Calculated properties

| Compound | Space group | Case | Method | Volume per atom [A^3/atom] | measured |
|---|---|---|---|---|---|
| SrNiSi2O6 | C2/c | - | r2SCAN+U | 11.5 | - |
| tetragonal WO3 | P4/ncc | -0.75% uniaxial strain along [001] | r²SCAN | 13.5 | unstrained WO3 (P4/ncc): volume = 13.74 Å³/atom (diffraction) |